DFT results

crystal	symmetry	case	method	remark	E_f [eV atom⁻¹]	experimental value
CsPd2Br6Cl3	#187	-	r2SCAN+rVV10	-	-0.63	-
Mg3B5C	#189	-	PBE	-	-0.12	-
LiZnInO3	Imm2	-	r2SCAN	-	-1.80	-
K5TlP2S	Imm2	-	r2SCAN	-	-0.65	-
Ga3SbP2	#9	-	HSE06	-	-0.39	-
Li3Ba2BiTe3	#25	-	r2SCAN+rVV10	-	-1.28	-
Li2PtH6	Fm-3m	-	r2SCAN	-	-0.43	-
Ni3SnIn2	#187	-	MACE-MPA-0 (machine-learned potential)	-	-0.21	-
Ag2HgSnS4	#31	-	r2SCAN+rVV10	-	-0.29	-
bismuth chloride	#62	-	r2SCAN+rVV10	-	-1.22	BiCl3 (phase not stated): formation enthalpy -379.1 kJ/mol (298 K)
Ta9C3H8	#156	-	r2SCAN	-	-0.32	-
ScS	P63/mmc	-	r2SCAN	-	-2.02	ScS (Fm-3m): formation enthalpy -413 kJ/mol (powder, 298 K, mass-loss Knudsen effusion)
Re8RuAl2Si3	#123	no spin	r2SCAN	-	-0.32	-
LiMg	R-3m	-	r2SCAN	-	-0.05	-
molybdenum tetraboride	#71	-	PBEsol	-	-0.21	-
Ga2TeSe	#164	2D slab, 1 layer	r2SCAN+D3(BJ)	doubtful: it includes the strain energy of another functional's geometry	-0.47	-
B19 MoIr	-	-	PBE	-	-0.34	-
SrMg2Ir2	#139	-	r2SCAN	-	-0.29	-
KSbSeS	#1	-	r2SCAN+rVV10	-	-0.83	-
alpha-gallium phosphate	-	-	MACE-MPA-0 (machine-learned potential)	-	-2.30	formation enthalpy -1413 kJ/mol (trigonal)
P4O6S4	I-4c2	-	r2SCAN+D4	-	-1.35	-
As2Cl2F6	#11	-	r2SCAN+D4	-	-1.89	-
Li2CaHfO4	#119	-	r2SCAN	-	-3.01	-
InAl2As3	Imm2	-	r2SCAN+rVV10	-	-0.52	-
TiMnPdAl	F-43m	-	r2SCAN	-	-0.46	-
calcium gallate	#227	-	r2SCAN+U	-	-2.45	-
Al4Sb3As	#215	-	PET-OMAD-S (machine-learned potential)	-	-0.18	-
NaZr2TiF11	C2/m	-	r2SCAN	-	-3.76	-
NiScO3	#146	-	r2SCAN	-	-2.41	-
hafnium silicate	#150	-	PBEsol	-	-2.92	HfSiO4 (hafnon (zircon structure), I41/amd): formation enthalpy -2050.6 kJ/mol (298 K, drop solution calorimetry)
LaZn	Cmcm	-	r2SCAN	-	-0.29	LaZn (Pm-3m): formation enthalpy -60 kJ/mol (at 298 K, by solution calorimetry in tin)
rubidium selenide	#186	-	PBE	-	-1.03	-